YGeTe3 (space group R-3); HSE06; calculated E_gap: 1.41 eV
RbIn₂SbO₆ (space group C2/m); HSE06; calculated E_gap: 3.98 eV
KHg(CO3)F (space group P-6); DD-r2SCANH with spin-orbit coupling; calculated E_gap: 5.02 eV
Li₄BO₂I₃ (space group P2₁); PBE; calculated E_gap: 3.34 eV
InPS₄ (space group Cmcm); HSE06; calculated E_gap: 2.27 eV; vs experiment: InPS4 (I-4): band gap 3.44 eV
HfSiO4 (space group I-4m2), +0.75% biaxial strain in the (001) plane; HSE06@PBE; calculated E_gap: 5.91 eV; vs experiment: unstrained HfSiO4 (amorphous): band gap 6.0 eV
Tl3Ag2SbTe4 (space group C2/m); HSE06; calculated E_gap: 0.55 eV
C15 LaRh₂, on the lattice of LaPt2; PBEsol; calculated E_gap: 0.00 eV; vs experiment: unstrained LaRh2 (Fd-3m): band gap 0 eV (a metal, no gap)
Sr2SO (space group P4/mmm); r²SCAN; calculated E_gap: 2.64 eV
KTaO3 (space group Pm-3m), -1% biaxial strain in the (001) plane; HSE06@PBE; calculated E_gap: 3.96 eV; vs experiment: unstrained KTaO3 (Pm-3m): band gap 3.6 eV (powder, diffuse reflectance absorption spectroscopy)
CaAuP (space group F4̄3m); LDA; calculated E_gap: 0.00 eV
Li₂B₄O₇ (space group I4₁cd); HSE06; calculated E_gap: 7.76 eV; vs experiment: optical gap 7.3 eV (absorption edge)
ZnTe (space group F-43m), at 1 GPa; GW (G₀W₀@PBEsol); calculated E_gap: 2.34 eV; vs experiment: ZnTe (F-43m) at ambient pressure: band gap 2.39 eV (2 K)
AlGeTe₃ (space group P3̄m1); HSE06; calculated E_gap: 0.00 eV
Lu₂CI₂ (space group R3̄m); DD-r2SCANH with spin-orbit coupling; calculated E_gap: 1.02 eV
WCl4 (space group Fdd2); r²SCAN; calculated E_gap: 0.25 eV
Rb₂SeCl₆ (space group Fm3̄m); r2SCAN+rVV10; calculated E_gap: 2.55 eV
chalcopyrite ZnGeAs₂ (space group I4̄2d); PBE; calculated E_gap: 0.00 eV; vs experiment: band gap 1.15 eV
TlCuBe₂Te₄ (space group I4̄2m); HSE06; calculated E_gap: 0.62 eV
LaCoNiSi₂ (space group I4̄m2); r²SCAN; calculated E_gap: 0.00 eV
RbBr₂ (space group I4/mmm); DD-r2SCANH with spin-orbit coupling; calculated E_gap: 3.35 eV
Li₂BiSbO₆ (space group C2); HSE06; calculated E_gap: 3.20 eV
Ag₂GaTe₂I (space group I4̄m2); HSE06; calculated E_gap: 0.82 eV
BaAl₂O₄ (space group P6₃22); DD-RSH-CAM with spin-orbit coupling; calculated E_gap: 7.81 eV; vs experiment: BaAl2O4 (P63): band gap 5.8 eV (approximate)